Measured properties

Experiments find that LiGaGe (P63mc, 6 atoms per cell, diffraction) has a unit cell volume of 102.4 Å³. Experiment gives ZrNbP (Pnma, Z = 4, Guinier X-ray powder diffraction) a unit cell volume of 205.8 Å³. Experiment gives Co3S4 (spinel, Fd-3m, 56 atoms per cell) a unit cell volume of 820 Å³. Experiments find that ThPb3 (Pm-3m, Z = 1, compiled from Ferro) has a unit cell volume of 114.5 Å³. Experiments find that Cr5Si3 (I4/mcm, 32 atoms per cell, diffraction) has a unit cell volume of 389.8 Å³. Experiment gives C2H8Br2CdN4S2 (Pnma, 76 atoms per cell, single crystal, 293 K, single-crystal X-ray diffraction) a unit cell volume of 1059 Å³. Experiment gives ThZn4 (D13, I4/mmm, Z = 2) a unit cell volume of 189.1 Å³. Experiment gives InCu(PSe3)2 (P-31c, Z = 2, diffraction) a unit cell volume of 474.2 Å³. Experiment gives Ca3Fe2Si3O12 (Ia-3d, Z = 8, diffraction) a unit cell volume of 1753 Å³. Experiments find that Mg3As2 (La2O3 type, P-3m1, Z = 1) has a unit cell volume of 106.1 Å³. Experiments find that SrNb2O6 (P21/c, 36 atoms per cell, diffraction) has a unit cell volume of 474.5 Å³. Experiment gives Mn16SiC4 (C2/m, Z = 2, 293 K, diffraction) a unit cell volume of 445.8 Å³. Experiment gives BaZnGaF7 (P21/c, 40 atoms per cell, 295 K, diffraction) a unit cell volume of 524.3 Å³. Experiment gives Pd12Cu4S7 (I-43m, Z = 2, X-ray diffraction) a unit cell volume of 698.8 Å³. Experiment gives C6H9O4N (P212121, Z = 4, 190 K, diffraction) a unit cell volume of 676.1 Å³. Experiment gives KAl2Br7 (P21/c, Z = 4, diffraction) a unit cell volume of 1394 Å³. Experiment gives ThRh3 (Pm-3m, 4 atoms per cell, diffraction) a unit cell volume of 71.27 Å³. Experiments find that Ca2TiSiO6 (Fm-3m, 40 atoms per cell, diffraction) has a unit cell volume of 407 Å³. Experiment gives Co3Th7 (D10_2, P63mc, Z = 2) a unit cell volume of 519.2 Å³. Experiments find that C4H7O4N7 (P-1, Z = 2, 173 K, diffraction) has a unit cell volume of 428.7 Å³. Experiment gives Mg3As2 (D5_3, Ia-3, 80 atoms per cell) a unit cell volume of 1886 Å³. Experiments find that UGa2 (P6/mmm, 3 atoms per cell) has a unit cell volume of 61.67 Å³. Experiment gives KPHO3F (P21, 56 atoms per cell, diffraction) a unit cell volume of 784.2 Å³. Experiment gives Mn2VGa (Fm-3m, 16 atoms per cell, polycrystal, 295 K, neutron diffraction) a unit cell volume of 204.9 Å³. Experiments find that CaFeAsF (tetragonal ZrCuSiAs-type, P4/nmm, 8 atoms per cell, single crystal, 296 K, single-crystal XRD) has a unit cell volume of 129.1 Å³. Experiment gives ZnH7C3NO6 (P63, 108 atoms per cell, 110 K, diffraction) a unit cell volume of 1126 Å³. Experiment gives CrB4 (Immm, Z = 2, 293 K, diffraction) a unit cell volume of 74.8 Å³. Experiments find that C11H6S2 (C2/c, 152 atoms per cell, 173 K, diffraction) has a unit cell volume of 1744 Å³. Experiment gives Y2HfS5 (Pnma, Z = 4, diffraction) a unit cell volume of 638.9 Å³. Experiments find that TiP2O7 (K6_1 type, Pa-3, Z = 4) has a unit cell volume of 478.2 Å³. Experiment gives Tc (hcp, P63/mmc, 2 atoms per cell, 298 K) a unit cell volume of 28.61 Å³. Experiments find that Au2InTi (Cu2AlMn type, Fm-3m, 16 atoms per cell, powder, major phase of a two-phase alloy, X-ray diffraction) has a unit cell volume of 278.1 Å³.